First-principles data

rutile tin(IV) oxide by PET-MAD-S 1.6 (machine-learned potential) -> direction-averaged lattice contribution to the thermal conductivity at 300 K 42.94 W/mK, phonon thermal conductivity perpendicular to the c-axis at 300 K 36.15 W/mK, c-axis phonon thermal conductivity κ_ph at T = 300 K 56.50 W/mK, orientation-averaged phonon thermal conductivity at 300 K for isotopically pure material 45.47 W/mK [experiment: thermal conductivity = 30.4 W/(m K) (328 K), thermal conductivity = 55 W/(m K) (rutile, in the basal plane), thermal conductivity = 98 W/(m K) (along c, 300 K)]
Be2Zn3S5 (R3m, No. 160) by r²SCAN (remark: doubtful) -> direction-averaged lattice contribution to the thermal conductivity at 300 K 19.63 W/mK, c-axis phonon thermal conductivity κ_ph at T = 300 K 13.90 W/mK
CdAsP (I212121, No. 24) by PET-MAD-S 1.6 (machine-learned potential) -> direction-averaged lattice contribution to the thermal conductivity at 300 K 3.754 W/mK, orientation-averaged phonon thermal conductivity at 300 K for isotopically pure material 3.791 W/mK
2H-aluminium nitride by GGA-PBEsol -> direction-averaged lattice contribution to the thermal conductivity at 300 K 309.0 W/mK, phonon thermal conductivity perpendicular to the c-axis at 300 K 319.3 W/mK, c-axis phonon thermal conductivity κ_ph at T = 300 K 288.4 W/mK, orientation-averaged phonon thermal conductivity at 300 K for isotopically pure material 309.4 W/mK [experiment: thermal conductivity = 170 W/(m K) (packaging material), thermal conductivity = 180 W/(m K) (ceramic, sintered)]
aluminum orthoniobate (I-4m2, No. 119) by r²SCAN (remark: doubtful: two programs disagree under PBEsol) -> direction-averaged lattice contribution to the thermal conductivity at 300 K 15.48 W/mK, phonon thermal conductivity perpendicular to the c-axis at 300 K 18.08 W/mK, c-axis phonon thermal conductivity κ_ph at T = 300 K 10.28 W/mK, orientation-averaged phonon thermal conductivity at 300 K for isotopically pure material 15.49 W/mK [experiment: AlNbO4 (C2/m): thermal conductivity = 2 W/(m K) (polycrystal, 90.6% dense, 298 K, laser flash with DSC heat capacity)]